Simulation summary

| formula | space group | case | theory | remark | initial-state component of the XPS chemical shift [eV] |
|---|---|---|---|---|---|
| monoclinic Sr3Cu3(PO4)4 | P2_1/c | Cu 2p photoelectron line, reference: copper, in space group 225 | r2SCAN | Divalent Cu's line probably comes out about 1.5 eV too low, so even the shift's sign may be wrong | -0.65 |
| monoclinic LaPSe4 | P2_1/m | La 3d photoelectron line, reference: fcc lanthanum, in space group 225 | r2SCAN | - | -0.79 |